First-principles data

Fe9Co2Ni (P4/mmm) was studied in GGA-PBEsol, where its volume per atom equals 11 Å³ per atom.
Within r2SCAN meta-GGA, Hf8Os7Au (Pm-3m) (spin-restricted) is found to have a volume per atom of 17 Å³ per atom.
Within TM, Cu3Au-type MnNi3 (+0.8% (001) biaxial strain) is found to have a volume per atom of 11 Å³ per atom. In experiments on unstrained MnNi3 (Pm-3m), the volume is 11.60 Å³/atom (diffraction).
NbPd (P2/m) was studied in GGA-PBEsol, where its volume per atom equals 16 Å³ per atom.
Rb2BaSnI6 (R3) was studied in HSE06 hybrid DFT, where its volume per atom equals 52 Å³ per atom.
LaYCrO6 (Cc) was studied in r2SCAN meta-GGA, where its volume per atom equals 13 Å³ per atom.
Y2Fe2Co15 (R-3m) was studied in r2SCAN meta-GGA, where its volume per atom equals 13 Å³ per atom.
Within r2SCAN meta-GGA, ZrTa2SnN (P4/nmm) is found to have a volume per atom of 17 Å³ per atom.
Pd5CuAg2 (I4/mmm) was studied in r2SCAN meta-GGA, where its volume per atom equals 15 Å³ per atom.
Within PET-MAD-S 1.6 (machine-learned potential), ZrTiS2 (Pmmn) ((2,2) superlattice) is found to have a volume per atom of 16 Å³ per atom.
KCaBiCl6 (P21) was studied in HSE06 hybrid DFT, where its volume per atom equals 32 Å³ per atom.
Within r²SCAN+rVV10, MnP-type NiSi (uniaxial strain ε = +1% along [100]) is found to have a volume per atom of 12 Å³ per atom. Measurements on unstrained NiSi (Pnma) find a volume of 12.09 Å³/atom (diffraction).
SiBr4 (I-42m) was studied in r²SCAN+D3(BJ), where its volume per atom equals 34 Å³ per atom. Experiment gives SiBr4 (P21/c) a volume of 33.91 Å³/atom (147 K, diffraction).
PdF2-type MgF2 (pressurized to 4 GPa) was studied in r2SCAN meta-GGA, where its volume per atom equals 10 Å³ per atom. When MgF2 (P42/mnm) at ambient pressure is measured, the volume is 10.73 Å³/atom (diffraction).
Within r2SCAN meta-GGA, Mg3Al2Se6 (R-3m) is found to have a volume per atom of 23 Å³ per atom.
K4Hf2(O2)F10 (Pnnm) was studied in r²SCAN+rVV10, where its volume per atom equals 14 Å³ per atom.
Within r²SCAN+U, RbNiScF6 (Imma) is found to have a volume per atom of 16 Å³ per atom.
HfSn2PtS8 (C2/m) (-3% (100) biaxial strain) was studied in r2SCAN meta-GGA, where its volume per atom equals 22 Å³ per atom.
CaAg2Se2 (P-3m1) was studied in DFT-LDA, where its volume per atom equals 21 Å³ per atom.
Within TPSS, Cd2WNbN4 (P-6m2) is found to have a volume per atom of 12 Å³ per atom.
Within DFT-LDA, CaAuZn2 (R3m) is found to have a volume per atom of 19 Å³ per atom.
Within r2SCAN meta-GGA, TaRu3 (Imm2) is found to have a volume per atom of 15 Å³ per atom.
ScPtNiZn (F222) was studied in MACE-MPA-0 (machine-learned potential), where its volume per atom equals 15 Å³ per atom.
Within SevenNet-0 (machine-learned potential), SnTi3C2Ge2 (Pmm2) (remark: doubtful: it relaxed to a cell whose proportions differ from the given one's by over 8%) is found to have a volume per atom of 19 Å³ per atom.